BiMg2FeO6 (R3) by r²SCAN+U → S_vib at 50 K 7 J/(mol K), S_vib at 100 K 32 J/(mol K), S_vib at 200 K 104 J/(mol K), S_vib at 298 K 172 J/(mol K), S_vib at 600 K 323 J/(mol K), S_vib at 1000 K 444 J/(mol K)
KAuSe2 (P4/mbm, tetragonal) by r²SCAN+rVV10 → S_vib at 50 K 27.6 J/(mol K), S_vib at 100 K 68.8 J/(mol K), S_vib at 200 K 127.6 J/(mol K), S_vib at 298 K 165.2 J/(mol K), S_vib at 600 K 233.6 J/(mol K), S_vib at 1000 K 284.0 J/(mol K)
BaPtSn3 (I4mm, tetragonal) by r²SCAN → S_vib at 50 K 38.5 J/(mol K), S_vib at 100 K 98.0 J/(mol K), S_vib at 200 K 176.0 J/(mol K), S_vib at 298 K 224.0 J/(mol K), S_vib at 600 K 310.0 J/(mol K), S_vib at 1000 K 373.5 J/(mol K)
SrNiOS (P4/nmm, tetragonal) by r²SCAN → S_vib at 50 K 11.6 J/(mol K), S_vib at 100 K 36.4 J/(mol K), S_vib at 200 K 82.8 J/(mol K), S_vib at 298 K 116.8 J/(mol K), S_vib at 600 K 182.8 J/(mol K), S_vib at 1000 K 232.8 J/(mol K)
diaspore (aluminum oxyhydroxide) (AlO(OH)) (Pnma, orthorhombic) by r²SCAN → S_vib at 50 K 0.4 J/(mol K), S_vib at 100 K 3.2 J/(mol K), S_vib at 200 K 17.6 J/(mol K), S_vib at 298 K 34.8 J/(mol K), S_vib at 600 K 80.4 J/(mol K), S_vib at 1000 K 122.4 J/(mol K); vs lab value: standard entropy 35.33 J/(mol K) (diaspore, 298 K, low-temperature heat capacity)
Cd4Be3Si3O12S (P-43n, cubic) by r²SCAN → S_vib at 50 K 37 J/(mol K), S_vib at 100 K 115 J/(mol K), S_vib at 200 K 269 J/(mol K), S_vib at 298 K 402 J/(mol K), S_vib at 600 K 715 J/(mol K), S_vib at 1000 K 984 J/(mol K)
Y6RhO12 (R-3, rhombohedral) by r²SCAN → S_vib at 50 K 19 J/(mol K), S_vib at 100 K 87 J/(mol K), S_vib at 200 K 245 J/(mol K), S_vib at 298 K 382 J/(mol K), S_vib at 600 K 673 J/(mol K), S_vib at 1000 K 906 J/(mol K)
magnesium pyroborate (Mg2B2O5) (P-1, triclinic) by r²SCAN → S_vib at 50 K 2.7 J/(mol K), S_vib at 100 K 17.1 J/(mol K), S_vib at 200 K 64.8 J/(mol K), S_vib at 298 K 111.6 J/(mol K), S_vib at 600 K 225.9 J/(mol K), S_vib at 1000 K 327.6 J/(mol K)
rhombohedral boron nitride (BN) by r²SCAN+rVV10 → S_vib at 50 K 0.6 J/(mol K), S_vib at 100 K 2.6 J/(mol K), S_vib at 200 K 8.0 J/(mol K), S_vib at 298 K 14.4 J/(mol K), S_vib at 600 K 33.4 J/(mol K), S_vib at 1000 K 53.6 J/(mol K); vs lab value: BN (hexagonal, P63/mmc): standard entropy 14.8 J/(mol K) (298 K)
molybdenum dioxide (MoO2) (Fm-3m, cubic) by r²SCAN+U → S_vib at 50 K 0.9 J/(mol K), S_vib at 100 K 6.0 J/(mol K), S_vib at 200 K 23.4 J/(mol K), S_vib at 298 K 41.4 J/(mol K), S_vib at 600 K 84.3 J/(mol K), S_vib at 1000 K 120.3 J/(mol K); vs lab value: MoO2 (P21/c): standard entropy 46.29 J/(mol K) (298.15 K, evaluated compilation)
Ag2Mn2GeS6 (C2/m, monoclinic) by r²SCAN → S_vib at 50 K 55 J/(mol K), S_vib at 100 K 133 J/(mol K), S_vib at 200 K 267 J/(mol K), S_vib at 298 K 364 J/(mol K), S_vib at 600 K 547 J/(mol K), S_vib at 1000 K 685 J/(mol K)
CoFeF4 (P21/c) by r²SCAN+U → S_vib at 50 K 8.4 J/(mol K), S_vib at 100 K 36.6 J/(mol K), S_vib at 200 K 96.6 J/(mol K), S_vib at 298 K 144.0 J/(mol K), S_vib at 600 K 240.6 J/(mol K), S_vib at 1000 K 315.0 J/(mol K)
dicalcium nitride (Ca2N) (R-3m, rhombohedral) by r²SCAN+rVV10 → S_vib at 50 K 4.2 J/(mol K), S_vib at 100 K 17.7 J/(mol K), S_vib at 200 K 48.6 J/(mol K), S_vib at 298 K 73.2 J/(mol K), S_vib at 600 K 121.5 J/(mol K), S_vib at 1000 K 159.0 J/(mol K)
ordered AgGaTe0.5Se1.5 (C2, monoclinic) by r²SCAN+rVV10 → S_vib at 50 K 33.6 J/(mol K), S_vib at 100 K 73.2 J/(mol K), S_vib at 200 K 130.4 J/(mol K), S_vib at 298 K 167.6 J/(mol K), S_vib at 600 K 236.0 J/(mol K), S_vib at 1000 K 286.4 J/(mol K)
YMnAlS4 (Imma, orthorhombic) by r²SCAN → S_vib at 50 K 17.5 J/(mol K), S_vib at 100 K 60.2 J/(mol K), S_vib at 200 K 140.7 J/(mol K), S_vib at 298 K 200.2 J/(mol K), S_vib at 600 K 315.7 J/(mol K), S_vib at 1000 K 403.2 J/(mol K)
Sr2Cu(OH)6 (P21/c) by r²SCAN → S_vib at 50 K 18 J/(mol K), S_vib at 100 K 66 J/(mol K), S_vib at 200 K 165 J/(mol K), S_vib at 298 K 246 J/(mol K), S_vib at 600 K 428 J/(mol K), S_vib at 1000 K 582 J/(mol K)
CsSnSe3 (P-1, triclinic) by r²SCAN+rVV10 → S_vib at 50 K 50.0 J/(mol K), S_vib at 100 K 106.0 J/(mol K), S_vib at 200 K 180.5 J/(mol K), S_vib at 298 K 228.0 J/(mol K), S_vib at 600 K 313.5 J/(mol K), S_vib at 1000 K 377.0 J/(mol K)
stannite copper cadmium germanium sulfide (Cu2CdGeS4) by r²SCAN → S_vib at 50 K 33.6 J/(mol K), S_vib at 100 K 91.2 J/(mol K), S_vib at 200 K 187.2 J/(mol K), S_vib at 298 K 256.0 J/(mol K), S_vib at 600 K 388.8 J/(mol K), S_vib at 1000 K 488.8 J/(mol K)
CsSeCN (Pnma) by r²SCAN+rVV10 → S_vib at 50 K 35.6 J/(mol K), S_vib at 100 K 72.8 J/(mol K), S_vib at 200 K 119.2 J/(mol K), S_vib at 298 K 150.4 J/(mol K), S_vib at 600 K 210.4 J/(mol K), S_vib at 1000 K 257.6 J/(mol K)
KCuZrS3 (Cmcm, orthorhombic) by r²SCAN → S_vib at 50 K 19.8 J/(mol K), S_vib at 100 K 63.0 J/(mol K), S_vib at 200 K 138.0 J/(mol K), S_vib at 298 K 191.4 J/(mol K), S_vib at 600 K 291.0 J/(mol K), S_vib at 1000 K 366.6 J/(mol K)
KBiP2S6 (P21) by r²SCAN → S_vib at 50 K 47 J/(mol K), S_vib at 100 K 119 J/(mol K), S_vib at 200 K 232 J/(mol K), S_vib at 298 K 314 J/(mol K), S_vib at 600 K 474 J/(mol K), S_vib at 1000 K 599 J/(mol K)
Zn(C2NF3)2(AsF6)2 (P21/c, monoclinic) by r²SCAN+rVV10 → S_vib at 50 K 108 J/(mol K), S_vib at 100 K 235 J/(mol K), S_vib at 200 K 451 J/(mol K), S_vib at 298 K 624 J/(mol K), S_vib at 600 K 999 J/(mol K), S_vib at 1000 K 1315 J/(mol K)
B1 silver chloride (AgCl) by r²SCAN → S_vib at 50 K 21.0 J/(mol K), S_vib at 100 K 45.4 J/(mol K), S_vib at 200 K 76.6 J/(mol K), S_vib at 298 K 95.8 J/(mol K), S_vib at 600 K 130.2 J/(mol K), S_vib at 1000 K 155.6 J/(mol K); vs lab value: standard entropy 22.97 cal/(mol K) (298 K, low-temperature calorimetry)
BaMg3(P2O7)2 (P21/c) by r²SCAN → S_vib at 50 K 18 J/(mol K), S_vib at 100 K 75 J/(mol K), S_vib at 200 K 213 J/(mol K), S_vib at 298 K 339 J/(mol K), S_vib at 600 K 631 J/(mol K), S_vib at 1000 K 884 J/(mol K)